First-principles data

Li2In2GeS6 (Cc), at the r²SCAN equilibrium geometry / DD-RSH-CAM with spin-orbit coupling / calculated Eg (direct) 3.89 eV; vs experimental value: band gap = 3.45 eV (powder)
a-SiAlOx (Si:Al = 57:43) / r2SCAN+rVV10 (remark: a learned potential made the glass) / electronic contribution to the dielectric constant 2.35 / static dielectric constant κ 5.40
MgZnRb2F6 (Fm-3m) / PET-MAD-S 1.6 (machine-learned potential) / isotropic aggregate VP 5.443 km/s / polycrystalline shear wave velocity 3.120 km/s / Debye temperature ΘD from the average sound velocity 432.6 K
CaPt2Zn3 (Cmcm) / r2SCAN / plasma frequency ωp 3.77 eV / root-mean-square Fermi velocity 5.65 ×10⁵ m/s / figure of merit ρ0λ 22.2 ×10⁻¹⁶ Ω m² / plasma frequency along the direction where it is lowest 2.77 eV / largest principal value of ωp 4.90 eV / figure of merit ρλ along the optimal transport axis 14.2 ×10⁻¹⁶ Ω m²
InGa2Al2P5 (R3m) / PET-OMat-S (machine-learned potential) (remark: without LO-TO splitting) / highest phonon wavenumber at q = 0 (without LO–TO splitting) 444 cm⁻¹
AgPd2AuF8 (P-1) / HSE06 / max. abs. magnetic moment per Au atom (within atomic spheres) 0.60 μ_B / max. abs. magnetic moment per Ag atom (within atomic spheres) 0.56 μ_B
geikielite (magnesium titanate), V(O) defect / r2SCAN with HSE06 band edges (remark: further charges may be stable) / no. of unpaired electrons for defect charge +2 0.00 / no. of unpaired electrons for defect charge +1 1 / no. of unpaired electrons for defect charge 0 0.00
rhombohedral potassium niobate (R3m), under biaxial strain of -1% in the (11-20) plane / QSGW / calculated Eg (direct) 5.567 eV
Sr2CuZn2P3 (P6_3/mmc) / r2SCAN / average self-force constant of Sr 85 N/m / average self-force constant of Cu 84 N/m / average self-force constant of Zn 79 N/m / average self-force constant of P 125 N/m
BaSrZrPdO6 (F-43m) / MACE-MPA-0+D3(BJ) (machine-learned potential) (remark: doubtful: the cell and its end members may not have kept one structure) / Ba2ZrPdO6–Sr2ZrPdO6 mixing energy (Fm-3m endmembers as reference) 4.813 meV per atom
MnCoGa(110) surface (I4mm), MnCoGa termination above MnCoGa / r2SCAN / outward relaxation of surface Mn atoms relative to the slab center 0.05 Å / outward relaxation of surface Co atoms relative to the slab center -0.14 Å / outward relaxation of surface Ga atoms relative to the slab center 0.15 Å
CdHgZn4S6 (P3m1) / B1WC / calculated Eg (direct) 1.725 eV
La10Se19 (P4_2/n), H(i) defect / r2SCAN+rVV10 with HSE06 band edges / (+/-) CTL above the VBM 0.76 eV / (+/-) CTL below the CBM 0.29 eV
AgAlTe2 (I-42d), Al vacancy, in the growth that favours it most / r2SCAN+rVV10 with HSE06 band edges / E_form (EF at midgap) 1.00 eV
SrNiZrS3 (Cmcm) / r2SCAN / volume-normalised absorption cross-section of a small spherical particle in water over 400–700 nm 15 μm²/μm³ / volume-normalised absorption cross-section of a small spherical particle in water over 700–1350 nm 2.8 μm²/μm³
Ga4AsBi3 (R3m) / LDA / cell volume per atom 29.1 Å3/atom
AgP15 (P-1) / r2SCAN+rVV10 / average atomic basin volume of silver from Bader analysis 22.0 Å³ / average atomic basin volume of phosphorus from Bader analysis 20.2 Å³
LiGdCr2O8 (I-4m2) / r2SCAN / hull distance 3 meV per atom / cohesive energy of the solid 5.31 eV atom⁻¹ / crystal density 4.21 g cm⁻³
LiRaPo2 (P4/nmm) / r2SCAN+rVV10 / Fermi-level density of states 0.12 per eV per atom
K2PbHgCl6 (R3), Rb substituting for K (site 2 of 2), 1 in 6 / HSE06 / calculated largest spacing between adjacent energy levels near the Fermi level 2.774 eV / calculated energy of the lowest unoccupied state relative to the highest occupied state 2.774 eV
La6AgIn2 (P-62m) / r2SCAN / 5d-projected local density of states at the Fermi level per eV per lanthanum atom 1.05 / 4f-projected local density of states at the Fermi level per eV per lanthanum atom 0.11 / 4d-projected local density of states at the Fermi level per eV per silver atom 0.040 / 5s-projected local density of states at the Fermi level per eV per indium atom 0.046 / 5p-projected local density of states at the Fermi level per eV per indium atom 0.57
MgPt9Sn2 (P4/mmm) / r2SCAN / shortest Mg–Pt distance 2.78 Å / dNN(Pt–Pt) 2.78 Å / shortest Pt–Sn distance 2.82 Å
Sb4Se4TeS (P2/m) / HISS / calculated Eg 0.56 eV
Ca4PNSe(001) surface (Cmcm), half a layer of Ca termination above Ca2PNSe / r2SCAN / outward relaxation of surface Ca atoms relative to the slab center -0.36 Å